With PET-MAD-S 1.6 (machine-learned potential), we obtain for AgTi5 (P-6m2) a lowest optical phonon at the zone centre (negative if imaginary) of 42.10 cm⁻¹.
With rev-vdW-DF2, we obtain for AsGa2In2Sb3 (P-4m2) (remark: doubtful: the cell isn't fully relaxed) a lowest optical phonon at the zone centre (negative if imaginary) of -63.70 cm⁻¹.
With DFT-PBEsol, we obtain for CdLi2P2Zn (R3m) a lowest optical phonon at the zone centre (negative if imaginary) of 76.96 cm⁻¹, a mean lattice thermal conductivity at 300 K of 4.854 W/(m K), a lattice thermal conductivity across the c axis at 300 K of 4.949 W/(m K), a lattice thermal conductivity along the c axis at 300 K of 4.662 W/(m K) and a mean lattice thermal conductivity at 300 K with a single isotope of each element of 4.973 W/(m K).
Calculations on LaTaO4 (Cmc21) (+2% uniaxial strain along [010], other dimensions held) with DFT-r2SCAN yield a lowest optical phonon at the zone centre (negative if imaginary) of 54.53 cm⁻¹, a mean electronic relative permittivity of 4.660 and a long-wavelength refractive index (mean over directions) of 2.159. Experiment gives unstrained LaTaO4 (monoclinic P21/c) an electronic permittivity of 4.63 (ceramic, 300 K, infrared reflectivity fit).
Calculations on 2H-CuO2Y (P63/mmc) (uniaxial strain ∥ [0001]: +0.8%) with DFT-PBEsol yield a lowest optical phonon at the zone centre (negative if imaginary) of 40.29 cm⁻¹, a mean electronic relative permittivity of 5.058, a long-wavelength refractive index (mean over directions) of 2.249 and a birefringence (extraordinary less ordinary index) of -0.126.
Calculations on Cu2SSe3SiZn (Cm) ((001) plane strained biaxially by +0.8%) with DFT-HSE06 yield a lowest optical phonon at the zone centre (negative if imaginary) of 68.59 cm⁻¹.
With DFT-PBEsol, we obtain for CoCrNb (Imma) (external pressure of 6 GPa) a lowest optical phonon at the zone centre (negative if imaginary) of 126.9 cm⁻¹.
With DFT-HSE06, we obtain for chalcopyrite AgInSe2 (I-42d) (+1% biaxial strain in the (110) plane) a lowest optical phonon at the zone centre (negative if imaginary) of 31.90 cm⁻¹.
With DFT-PBEsol, we obtain for Ag2AuSn2 (P3m1) (external pressure of 3 GPa) (remark: doubtful: the cells may differ in a second way, such as a distortion that only some of them made, so their differences needn't come from the stated change) a lowest optical phonon at the zone centre (negative if imaginary) of 40.91 cm⁻¹.
Calculations on Mo3Ta (Immm) ([010], [001] shear strain component = +1.5%) with DFT-HSE06 yield a lowest optical phonon at the zone centre (negative if imaginary) of 168.8 cm⁻¹.
Calculations on Ba2PbSe3SrTe (Pm) with optB88-vdW yield a lowest optical phonon at the zone centre (negative if imaginary) of 28.43 cm⁻¹.
With DFT-PBEsol, we obtain for Nb5Ti (C2/m) a lowest optical phonon at the zone centre (negative if imaginary) of 111.2 cm⁻¹.
Calculations on ordered In0.625Al0.375N (Cm) with MACE-MPA-0 (machine-learned potential) yield a lowest optical phonon at the zone centre (negative if imaginary) of 64.73 cm⁻¹.
With DFT-PBEsol, we obtain for ordered InAs0.6Sb0.4 (I-4m2) a lowest optical phonon at the zone centre (negative if imaginary) of 32.29 cm⁻¹, a mean lattice thermal conductivity at 300 K of 8.549 W/(m K), a lattice thermal conductivity across the c axis at 300 K of 9.721 W/(m K) and a mean lattice thermal conductivity at 300 K with a single isotope of each element of 8.570 W/(m K).
Calculations on AgHf5 (P4/mmm) with MACE-MPA-0 (machine-learned potential) yield a lowest optical phonon at the zone centre (negative if imaginary) of 50.77 cm⁻¹.
With DFT-PBEsol, we obtain for α-dimagnesium tricarbide ((001) plane strained biaxially by -1.2%) a lowest optical phonon at the zone centre (negative if imaginary) of 98.03 cm⁻¹, a mean electronic relative permittivity of 5.604 and a long-wavelength refractive index (mean over directions) of 2.367.